r2SCAN+rVV10 predicts that tetragonal Ba₄ZnIn (P4/mmm) has a slope of ln(magnetic moment) vs. ln(volume) of 1.19 and a bulk modulus of elasticity of 15.4 GPa.

DFT (r2SCAN) gives rhombohedral Co₂Pd₂Ni₃ (R3m) a net magnetization of 0.93 μ_B/atom.

DFT (r2SCAN) gives Ba3MgSb2O9 (P63/mmc) (at 600 K) a 100 × F_cubic/F_harmonic at classical thermal displacements of 22, a percentage share of four-phonon interactions in the scattering of heat-conducting phonons of 21 and a tunnelling contribution as a percentage of thermal conductivity of 29.

hybrid DFT (HSE06) predicts that Tl2BiNpO8 (Cmmm) has a calculated smallest direct band-gap energy Eg,dir of 0.66 eV.

hybrid DFT (HSE06) predicts that Ba2CdSe3 (Pnma) has a high-frequency relative permittivity of 5.47, a refraction index of 2.34, a birefringence of 0.030, an optical reflectivity at photon energies below Eg of 0.161 and an αe of 26.6 Å³ per formula unit.

DFT (r2SCAN) predicts that tetragonal KHI₂ (I4/mcm) (-1.5% biaxial strain in the (001) plane) has a minimum optical phonon frequency ω_min at the Γ point (imaginary modes negative) of 28.58 1/cm, a mean electronic dielectric constant ε∞ of 3.372, a zero-frequency electronic refractive index (directional average) of 1.836 and a birefringence Δn (ne − no) of -0.278.

As measured, MnS (Fm-3m) has a volume of 17.82 Å³/atom (diffraction). DFT (r2SCAN) gives alpha-manganese sulfide (Fm3̄m) an atomic volume of 17.2 Å³/atom.

hybrid DFT (HSE06) gives rhombohedral ordered Ga₀.₂In₀.₈As₀.₆P₀.₄ (R3m) a calculated direct band gap of 0.530 eV and a hole effective mass (harmonic mean over directions) of 0.112 mₑ.

PET-MAD-S 1.6 (machine-learned potential) predicts that 8H-silicon carbide (+3% uniaxial strain along [0001], other dimensions held) has an E(ε) − E(0) of 13.90 meV atom⁻¹ and a uniaxial stress σ (positive in tension) of 14.15 GPa.

DFT (PBEsol) gives hexagonal manganese carbodiimide (MnCN₂) (P6₃/mmc) (remark: not the ground state) a net magnetization of 1.23 μ_B/atom.

hybrid DFT (HSE06) gives the (010) facet of monoclinic Mg₂CdTe₃ (Cc) (outermost layer MgCdTe₂, subsurface Mg₂Te₂, from the bulk band edges) an E_vac − E_VBM of 6.23 eV.

In the lab, Cu2(OH)3Cl (P21/m) shows a refractive index of 1.775 (at 589 nm, least principal value). r2SCAN+rVV10 shifted to the HSE06 gap gives botallackite (copper oxychloride) a principal index of refraction at λ = 589 nm with vibration direction 19° from c of 1.80, a 589 nm refractive index along an indicatrix axis inclined at 22° to a of 1.86 and a refractive index at 589 nm for light polarized along b of 1.89.

r2SCAN with HSE06 band edges predicts that a Co substitutional on Cu (Co(Cu)) in orthorhombic SrCu₂GeSe₄ (Ama2) (in the growth that favours it most) (remark: further charges may be stable) has a formation energy at the VBM for charge state +2 of 0.92 eV, a formation energy at the VBM for charge state +1 of 0.03 eV, a formation energy at the VBM for charge state 0 of 0.78 eV, a formation energy at the VBM for charge state -1 of 2.71 eV, a formation energy at the VBM for charge state -2 of 4.49 eV and a formation energy at the VBM for charge state -4 of 8.05 eV.

DFT (r2SCAN) gives tetragonal ZrCuIn₂ (P4/mmm) a worst-axis ρ0λ of 18.1 ×10⁻¹⁶ Ω m².

DFT (r2SCAN) predicts that monoclinic Sr₅CrN₅ (C2/m) has a hydrostatic pressure coefficient of the energy gap of 3.1 meV/GPa, a calculated bandgap volume deformation potential αV of -0.15 eV, a calculated logarithmic volume derivative of the minimum direct bandgap of -0.39 eV and a bulk modulus of elasticity of 47.6 GPa.

DFT (r2SCAN) predicts that Ca5Pd2Sb (I4/mcm) has a nearest-neighbour spacing d(Pd–Pd) of 2.74 angstrom, a minimum calcium–palladium bond distance d_min of 3.04 angstrom and a minimum calcium–antimony bond distance d_min of 3.34 angstrom.

DFT (r2SCAN) predicts that Sc6WO12 (R-3) (at 300 K) has a Λ_median of heat-carrying phonons of 54 nm, a median vg (heat carriers) of 3.9 km s⁻¹ and a median relaxation time τ of the heat carriers of 11 ps.

DFT (r2SCAN) predicts that tetragonal Rh₂MoGa (P4/mmm) (remark: metallic, and in good metals electrons carry most of the heat) has a Pugh ratio (K/G) of 2.01, a P-wave velocity VP of 6.17 km s⁻¹, a transverse sound velocity of 3.38 km s⁻¹, a Debye sound velocity vD of 3.76 km s⁻¹, a ΘD of 465 K and a glass limit of κ_lat of 1.2 W/mK.

DFT (r2SCAN) gives tetragonal Fe₅Ni₄ (I4/mmm) an elastic constant C11 of 295 GPa, an elastic constant C12 of 93.4 GPa, an elastic constant C13 of 181 GPa, an elastic constant C33 of 220 GPa, an elastic constant C44 of 101 GPa and an elastic constant C66 of 51.3 GPa.

DFT (r2SCAN) predicts that hexagonal Zr₃Ir₂Zn₃ (P6̄2m) has an E_form of -0.59 eV per atom.

DFT (PBEsol) gives tetragonal TmAgTe₂ an E_form of -0.80 eV per atom.

WC gives trigonal indium(I) selenide (In₂Se) (P3̄m1) (remark: doubtful) a mean Fermi velocity ⟨vF⟩ of 7.834 10⁵ m/s.

In the lab, AlN (F-43m) shows a smallest direct gap of 5.93 eV (film, spectroscopic ellipsometry). vdW-DF-cx gives AlN (F-43m) (+2.25% shear strain between [110] and [001]) a calculated direct band gap of 4.111 eV.

hybrid DFT (HSE06) predicts that monoclinic Pt₃Si (-3% biaxial strain in the (100) plane) has an atomic volume of 14.4 Å³/atom.